DFT results

## Co3FeN4 [I-42m]
DFT-r2SCAN results
energy width ΔE of the hyperbolic window: 0.00 eV
mean imaginary part of the interband dielectric function from 800 to 2500 nm: 61

## ZrNb5C5 [C2/m]
DFT-r2SCAN results
real part ε1 of the complex permittivity for 633 nm light: 5.4
imaginary part of the dielectric function at 633 nm: 22

## C16H12NiO12 [P-1]
r²SCAN+rVV10 results
ΔE_hull: 132 meV atom⁻¹
E_coh: 5.31 eV per atom
density: 2.08 g cm⁻³

## W5Ge3 [I4/mcm], neutral Ge vacancy, lattice site 4a (0 0 0.25), μ_Ge at the Ge-rich limit
DFT-r2SCAN results
formation energy before geometry optimization: 0.62 eV
net moment change: 0.0 μB

## SrAl2P2 [P6_3/mmc]
DFT-r2SCAN results
ΔE_hull: 52 meV atom⁻¹
E_coh: 4.01 eV per atom
density: 2.96 g cm⁻³

## Zn4STe3 [Cm]
DFT (LDA) results
remark: doubtful: it includes the strain energy of another functional's geometry
formation energy from the elements: -0.47 eV per atom

## Ag2CuZn [C2/m]
PET-OMat-S (machine-learned potential) results
remark: without LO-TO splitting
top zone-centre optical mode: 189 cm^-1

## CdSnSbP [Cc], (11-1)-oriented surface
DFT-r2SCAN results
surface energy: 0.56 J m-2

## wurtz-stannite Li2CdGeS4, using the r²SCAN-relaxed structure
DFT-HSE06 results
computed VBM–CBM gap: 3.47 eV
experimental value: band gap 3.15 eV

## tetragonal CuGaSe2(110) deposited on cubic GaAs(110)
r²SCAN+rVV10 results
ideal work of separation: 1.36 J m-2
minimum interfacial distance: 2.34 Å
interface dipole potential step ΔV: 0.119 eV

## BaSr2PbO5 [Immm]
DFT-r2SCAN results
minimum lead–oxygen bond distance d_min: 2.09 Å
minimum strontium–oxygen bond distance d_min: 2.42 Å
minimum barium–oxygen bond distance d_min: 3.06 Å

## Zn2SnSe4 [I-4], Zn vacancy, on the 2a site, fractional coordinates 0, 0, 0
r²SCAN+rVV10 with HSE06 band edges results
remark: further charges may be stable
(−2/−1) thermodynamic transition level above the valence band edge: 0.93 eV
(−2/−1) thermodynamic transition level below the conduction band edge: 0.84 eV

## cobalt(II) pyrophosphate [P2_1/c]
r²SCAN+U results
elastic constant C44: 70.2 GPa
elastic constant C55: 75.7 GPa
elastic constant C66: 73.9 GPa
elastic constant C15: 10.8 GPa
elastic constant C25: 4.5 GPa
elastic constant C35: 17.4 GPa

## Tl2(SH)Cl [P2_1/m]
r²SCAN+rVV10 results
band center ε_3p − E_VBM of occupied S states: -2.45 eV
number of 3p electrons per chlorine atom in filled states: 5.4
band center ε_3p − E_VBM of occupied Cl states: -2.50 eV

## Cs3InV2Cl9 [C2/m]
r²SCAN+U+rVV10 results
m*_DOS (electrons): 11 m0
effective density of states at the conduction band edge at 300 K: 9e+20 cm⁻³
CB1–CB2 separation within the CBM spin channel: 1.86 eV
hole effective mass: 40 m0
DOS effective mass m*_DOS (holes): 9.9 m0
Nv at 300 K: 7.8e+20 cm⁻³

## NaLiZnP2O7 [C222_1]
r²SCAN shifted to the HSE06 gap results
refractive index along the a axis at 589 nm: 1.57
nb(589 nm): 1.56
refractive index n in the crystallographic c direction at λ = 589 nm: 1.57

## C5H5NSe3 [P-1]
DFT (LDA) results
conduction-band effective mass: 0.79 m0

## InAl4As5 [C222_1]
DFT-HSE06 results
computed smallest direct gap: 2.13 eV

## MgCu2-type ZrW2(110) deposited on cubic pyrochlore Ca2Nb2O7(110)
r²SCAN+rVV10 results
remark: this method failed a lab check: work of separation
ideal work of separation: 1.90 J m-2

## Ba4Si2Te5Se3 [P1]
r²SCAN and r²SCAN+rVV10 results
remark: signs depend on the cell's orientation
ionic Pockels tensor component r53^ion: -0.26 pm/V
ionic Pockels tensor component r22^ion: -0.13 pm/V
ionic Pockels tensor component r31^ion: -0.06 pm/V
ionic Pockels tensor component r43^ion: -0.15 pm/V
ionic Pockels tensor component r21^ion: 0.73 pm/V
ionic Pockels tensor component r61^ion: -0.08 pm/V

## Ca2Ni3O8 [C2/m]
DFT-r2SCAN results
computed VBM–CBM gap: 1.04 eV

## calcium peroxide [C2/c]
DFT-r2SCAN results
density: 3.214 g cm⁻³
average distance from each atom to its closest neighbor: 1.800 Å
a: 7.102 Å
cell length b: 3.568 Å
c-axis length: 6.706 Å
β (conventional cell): 118.8 °
experimental value: CaO2 (I4/mmm): density 3.23 g/cm³

## Zr2Ru6C [Fm-3m]
DFT-r2SCAN results
G-modulus: 121 GPa
Young's modulus (Y): 314 GPa
Poisson's ratio ν: 0.30
density: 10.4 g cm⁻³
B: 260 GPa
AU: 0.40

## C10H14O4Pt [P-1], at 2 GPa
r²SCAN+D3(BJ) results
mean atomic volume: 8.2 Å^3/atom
experimental value: C10H14O4Pt (P-1) at ambient pressure: volume 9.54 Å³/atom (200 K, diffraction)

## Ca3AlP3 [Cmce], at 300 K
DFT-r2SCAN results
κph ∥ a: 2.7 W/(m·K)
lattice contribution to the b-axis thermal conductivity: 2.7 W/(m·K)
LTC along the c-axis: 3.4 W/(m·K)

## Ga3PTe3 [Cm]
HSE06 + SOC results
Seebeck coefficient α at 300 K without doping: -281 μV/K
Seebeck coefficient α at 600 K without doping: -180 μV/K
Seebeck coefficient α at 900 K without doping: -151 μV/K

## Sc3Cu4Sn4 [Immm]
DFT-r2SCAN results
density of states at the Fermi energy including spin-orbit interaction: 0.21 per eV per atom

## PdCrO2 [R-3m]
r²SCAN+U results
rms thermal displacement of Pd atoms parallel to c at 298 K: 0.054 Å
Pd RMS displacement ⊥ c at 298 K: 0.076 Å
rms thermal displacement of Cr atoms parallel to c at 298 K: 0.058 Å
Cr RMS displacement ⊥ c at 298 K: 0.057 Å
rms thermal displacement of O atoms parallel to c at 298 K: 0.060 Å
O RMS displacement ⊥ c at 298 K: 0.069 Å

## Ag2PdGaF6 [P-1]
DFT-r2SCAN results
mh* at 4° from [01−1]: 2.9 m0
mh* (12° from a*): 8.6 m0

## KBi2CuS4 [Cmc21], Mg on Cu's site, in the growth that favours it most
r²SCAN with HSE06 band edges results
defect formation enthalpy with the Fermi energy at midgap: 0.42 eV

## MoMnTe4 [P-3m1]
r²SCAN+rVV10 results
mean atomic volume: 26.5 Å^3/atom

## CaAg2GeS4 [I222]
DFT-r2SCAN results
mean atomic volume: 21.9 Å^3/atom